{"formula": "CaMgCu2", "sg": "R-3m, No. 166", "xc": "DFT-r2SCAN", "mean Bader atomic volume of calcium [Å^3]": 16.0, "mean Bader atomic volume of magnesium [Å^3]": 8.3, "mean Bader atomic volume of copper [Å^3]": 29.3}
{"formula": "BeO (beryllia)", "sg": "P6_3/m, No. 176", "case": "at 1.5 GPa", "xc": "SG4", "cell volume per atom [A^3/atom]": 8.0, "observed": "BeO (P63mc) at ambient pressure: volume = 6.90 Å³/atom (diffraction)"}
{"formula": "Ba2AgAu", "sg": "P2_1/m, No. 11", "xc": "DFT-r2SCAN", "Ba 5d contribution to N(EF) in states per eV per Ba atom": 0.82, "Ag 4d contribution to N(EF) in states per eV per Ag atom": 0.022, "Au 5d contribution to N(EF) in states per eV per Au atom": 0.033}
{"formula": "W2SnS3Se3", "sg": "Cm, No. 8", "case": "(001) plane strained biaxially by +0.8%", "xc": "r²SCAN+D3(BJ)", "remark": "without LO-TO splitting", "maximum zone-center phonon frequency (no LO-TO splitting) [cm-1]": 381}
{"formula": "Be2Sn2P3Bi", "sg": "C2, No. 5", "xc": "DFT-HSE06", "cell volume per atom [A^3/atom]": 22.0}
{"formula": "K6HgSe4", "sg": "P63mc", "xc": "r²SCAN+rVV10", "dE_g/dP [meV/GPa]": 4.8, "calculated band gap volume deformation potential [eV]": -0.10, "calculated rate of change of the minimum vertical gap with the natural logarithm of volume [eV]": -0.10, "bulk modulus [GPa]": 20.1}
{"formula": "RbTlSiTe2S", "sg": "C2/m, No. 12", "xc": "r²SCAN+rVV10", "average Bader charge of Rb [e]": 0.81, "average Bader charge of Tl [e]": 0.45, "average Bader charge of Si [e]": 1.70, "average Bader charge of Te [e]": -0.77, "average Bader charge of S [e]": -1.41}
{"formula": "LaSc5Al4", "sg": "P4/mmm", "xc": "DFT-r2SCAN", "absorption cross section per unit volume of a small sphere in water from 400 to 700 nm [μm²/μm³]": 15, "absorption cross section per unit volume of a small sphere in water from 700 to 1350 nm [μm²/μm³]": 4.0}
{"formula": "CrO3", "sg": "Amm2", "xc": "DFT-HSE06", "calculated Eg [eV]": 2.81, "observed": "CrO3 (Ama2): band gap = 2.0 eV"}
{"formula": "BeCl2·4H2O", "sg": "P2_1/c, No. 14", "xc": "r²SCAN+rVV10", "cell volume per atom [A^3/atom]": 10.7}
{"formula": "InV4Se8", "sg": "F-43m, No. 216", "xc": "DFT-r2SCAN", "spontaneous magnetization [T]": 0.28}
{"formula": "Pd(O2)Cl2", "sg": "P-1, No. 2", "xc": "r²SCAN+rVV10 shifted to the HSE06 gap", "n(0)": 1.89, "high-frequency relative permittivity": 3.56, "refractive index at a wavelength of 589 nm": 1.95, "long-wavelength Δn": 0.328, "birefringence at 589 nm": 0.380, "Abbe's number": 17}